1. Cs$_{2}$Ag$_{2}$CdCl$_{6}$ [R$\bar{3}$m]: r2SCAN+rVV10 shifted to the HSE06 gap refractive index at long wavelengths 1.78, electronic permittivity 3.19, refractive index at 589 nm 1.83, birefringence at long wavelengths 0.041, birefringence at 589 nm 0.052, Abbe number 25
2. NbAsPCl$_{13}$ [Cmc2$_{1}$]: r2SCAN+rVV10 shifted to the HSE06 gap refractive index at long wavelengths 1.93, electronic permittivity 3.72, refractive index at 589 nm 2.01, birefringence at long wavelengths 0.009, birefringence at 589 nm 0.016, Abbe number 13
3. RbAsS3 [No. 4]: r2SCAN+rVV10 shifted to the HSE06 gap refractive index at long wavelengths 2.30, electronic permittivity 5.28, refractive index at 589 nm 2.48, birefringence at long wavelengths 0.298, birefringence at 589 nm 0.425, onset of direct absorption at 1 per μm 2.76 eV
4. Li2CoSnO4 [P2/m]: r2SCAN+U shifted to the HSE06 gap refractive index at long wavelengths 1.90, electronic permittivity 3.60, refractive index at 589 nm 1.93, birefringence at long wavelengths 0.075, birefringence at 589 nm 0.083, Abbe number 37
5. CsS$_{2}$ [I$\bar{4}$2d]: r2SCAN+rVV10 shifted to the HSE06 gap refractive index at long wavelengths 1.92, electronic permittivity 3.70, refractive index at 589 nm 2.00, birefringence at long wavelengths 0.188, birefringence at 589 nm 0.230, Abbe number 15
6. CuScOS [P222$_{1}$]: r2SCAN shifted to the HSE06 gap refractive index at long wavelengths 2.30, electronic permittivity 5.29, refractive index at 589 nm 2.44, birefringence at long wavelengths 0.073, birefringence at 589 nm 0.063, onset of direct absorption at 1 per μm 2.86 eV
7. BaAu$_{2}$SnSe$_{3}$S [P1]: r2SCAN+rVV10 shifted to the HSE06 gap refractive index at long wavelengths 2.71, electronic permittivity 7.32, refractive index at 589 nm 3.09, birefringence at long wavelengths 0.263, birefringence at 589 nm 0.395, onset of direct absorption at 1 per μm 2.23 eV
8. C9H15GdO12 [Cc]: r2SCAN+rVV10 shifted to the HSE06 gap refractive index at long wavelengths 1.76, electronic permittivity 3.10, refractive index at 589 nm 1.80, birefringence at long wavelengths 0.299, birefringence at 589 nm 0.335, Abbe number 26
9. AuInSe$_{2}$ [C2]: r2SCAN+rVV10 shifted to the HSE06 gap refractive index at long wavelengths 2.85, electronic permittivity 8.11, refractive index at 589 nm 3.22, birefringence at long wavelengths 0.322, birefringence at 589 nm 0.435, onset of direct absorption at 1 per μm 2.44 eV
10. Lu(SeO$_{3}$)F [P2$_{1}$/m]: r2SCAN shifted to the HSE06 gap refractive index at long wavelengths 1.73, electronic permittivity 2.99, refractive index at 589 nm 1.75, birefringence at long wavelengths 0.187, birefringence at 589 nm 0.201, Abbe number 45
11. LaAlO3 [Cmcm]: r2SCAN shifted to the HSE06 gap refractive index at long wavelengths 1.79, electronic permittivity 3.19, refractive index at 589 nm 1.81, birefringence at long wavelengths 0.009, birefringence at 589 nm 0.010, Abbe number 49 [expt.: LaAlO3 (R-3c): refractive index = 2 (single crystal, at 611 nm); LaAlO3 (perovskite, R-3c): electronic permittivity = 4.51 (single crystal, FTIR reflectivity with factorized TO-LO fit)]
12. Li$_{2}$CdNpF$_{8}$ [I$\bar{4}$]: r2SCAN shifted to the HSE06 gap refractive index at long wavelengths 1.54, electronic permittivity 2.37, refractive index at 589 nm 1.55, birefringence at long wavelengths 0.023, birefringence at 589 nm 0.025, Abbe number 73
13. Na2MgZrTe4 [P2/m]: r2SCAN+rVV10 shifted to the HSE06 gap refractive index at long wavelengths 3.14, electronic permittivity 9.89, refractive index at 589 nm 3.90, birefringence at long wavelengths 0.722, birefringence at 589 nm 1.303, onset of direct absorption at 1 per μm 0.70 eV
14. KLiPb$_{2}$Br$_{6}$ [R3]: r2SCAN+rVV10 shifted to the HSE06 gap refractive index at long wavelengths 2.03, electronic permittivity 4.14, refractive index at 589 nm 2.13, birefringence at long wavelengths 0.017, birefringence at 589 nm 0.018, Abbe number 14
15. Y2TiTe4 [C2/m]: r2SCAN+rVV10 shifted to the HSE06 gap refractive index at long wavelengths 3.08, electronic permittivity 9.50, refractive index at 589 nm 3.23, birefringence at long wavelengths 0.399, birefringence at 589 nm 0.179, onset of direct absorption at 1 per μm 1.46 eV
16. BaS$_{2}$F$_{10}$ [C2/c]: r2SCAN+rVV10 shifted to the HSE06 gap refractive index at long wavelengths 1.56, electronic permittivity 2.45, refractive index at 589 nm 1.58, birefringence at long wavelengths 0.096, birefringence at 589 nm 0.104, Abbe number 54
17. Ba$_{4}$SnTe$_{5}$ [I4]: r2SCAN+rVV10 shifted to the HSE06 gap refractive index at long wavelengths 2.58, electronic permittivity 6.66, refractive index at 589 nm 2.92, birefringence at long wavelengths 0.036, birefringence at 589 nm 0.025, onset of direct absorption at 1 per μm 2.60 eV
18. C$_{16}$H$_{13}$BF$_{2}$O$_{3}$ [P$\bar{1}$]: r2SCAN+rVV10 shifted to the HSE06 gap refractive index at long wavelengths 1.92, electronic permittivity 3.69, refractive index at 589 nm 2.14, birefringence at long wavelengths 0.789, birefringence at 589 nm 1.221, onset of direct absorption at 1 per μm 2.58 eV
19. CdI2-type germanium diiodide [P$\bar{3}$m1]: r2SCAN+rVV10 shifted to the HSE06 gap refractive index at long wavelengths 2.79, electronic permittivity 7.81, refractive index at 589 nm 3.12, birefringence at long wavelengths 0.140, birefringence at 589 nm 0.232, onset of direct absorption at 1 per μm 2.78 eV
20. CsNdHgSe$_{3}$ [Cmcm]: r2SCAN+rVV10 shifted to the HSE06 gap refractive index at long wavelengths 2.44, electronic permittivity 5.96, refractive index at 589 nm 2.67, birefringence at long wavelengths 0.182, birefringence at 589 nm 0.251, onset of direct absorption at 1 per μm 2.38 eV
21. MnAlF$_{5}$ [C2/c]: r2SCAN+U shifted to the HSE06 gap refractive index at long wavelengths 1.42, electronic permittivity 2.01, refractive index at 589 nm 1.42, birefringence at long wavelengths 0.006, birefringence at 589 nm 0.007, Abbe number 100
22. C$_{12}$H$_{10}$Cl$_{2}$HgN$_{2}$O$_{4}$ [P$\bar{1}$]: r2SCAN+rVV10 shifted to the HSE06 gap refractive index at long wavelengths 1.82, electronic permittivity 3.32, refractive index at 589 nm 1.87, birefringence at long wavelengths 0.361, birefringence at 589 nm 0.403, Abbe number 22
23. (N$_{2}$H$_{6}$)(H$_{2}$PO$_{4}$)$_{2}$ [P2$_{1}$/c]: r2SCAN+rVV10 shifted to the HSE06 gap refractive index at long wavelengths 1.56, electronic permittivity 2.42, refractive index at 589 nm 1.56, birefringence at long wavelengths 0.024, birefringence at 589 nm 0.024, Abbe number 89
24. AgSeS$_{2}$O$_{8}$ [C2/m]: r2SCAN+rVV10 shifted to the HSE06 gap refractive index at long wavelengths 2.02, electronic permittivity 4.06, refractive index at 589 nm 2.22, birefringence at long wavelengths 0.251, birefringence at 589 nm 0.545, onset of direct absorption at 1 per μm 1.88 eV
25. In$_{4}$Se$_{3}$S [Pmn2$_{1}$]: r2SCAN+rVV10 shifted to the HSE06 gap refractive index at long wavelengths 2.65, electronic permittivity 7.02, refractive index at 589 nm 3.26, birefringence at long wavelengths 0.203, birefringence at 589 nm 0.584, onset of direct absorption at 1 per μm 2.03 eV
26. AgMnRhCl$_{6}$ [P$\bar{3}$1c]: r2SCAN+U shifted to the HSE06 gap refractive index at long wavelengths 2.13, electronic permittivity 4.55, refractive index at 589 nm 2.28, birefringence at long wavelengths 0.010, birefringence at 589 nm 0.001, Abbe number 7.2
27. AgAuAl$_{2}$Te$_{4}$ [I$\bar{4}$2m]: r2SCAN+rVV10 shifted to the HSE06 gap refractive index at long wavelengths 2.92, electronic permittivity 8.51, refractive index at 589 nm 3.36, birefringence at long wavelengths 0.095, birefringence at 589 nm 0.212, onset of direct absorption at 1 per μm 1.24 eV
28. Ac(OH)2I [P21/m]: r2SCAN+rVV10 shifted to the HSE06 gap refractive index at long wavelengths 1.98, electronic permittivity 3.90, refractive index at 589 nm 2.02, birefringence at long wavelengths 0.045, birefringence at 589 nm 0.045, Abbe number 32
29. Rb$_{3}$KBe$_{2}$F$_{8}$ [P$\bar{3}$m1]: r2SCAN shifted to the HSE06 gap refractive index at long wavelengths 1.39, electronic permittivity 1.94, refractive index at 589 nm 1.40, birefringence at long wavelengths 0.004, birefringence at 589 nm 0.004, Abbe number 120
30. RaMg$_{2}$OsH$_{8}$ [P4$_{2}$/mmc]: r2SCAN shifted to the HSE06 gap refractive index at long wavelengths 2.03, electronic permittivity 4.14, refractive index at 589 nm 2.09, birefringence at long wavelengths 0.042, birefringence at 589 nm 0.050, Abbe number 27
31. K2MnH5 [No. 123]: r2SCAN shifted to the HSE06 gap refractive index at long wavelengths 1.79, electronic permittivity 3.20, refractive index at 589 nm 1.90, birefringence at long wavelengths 0.262, birefringence at 589 nm 0.377, onset of direct absorption at 1 per μm 2.65 eV
32. Tl$_{3}$Cd$_{2}$SnF$_{9}$ [P$\bar{3}$m1]: r2SCAN shifted to the HSE06 gap refractive index at long wavelengths 1.83, electronic permittivity 3.36, refractive index at 589 nm 1.89, birefringence at long wavelengths 0.008, birefringence at 589 nm 0.019, Abbe number 16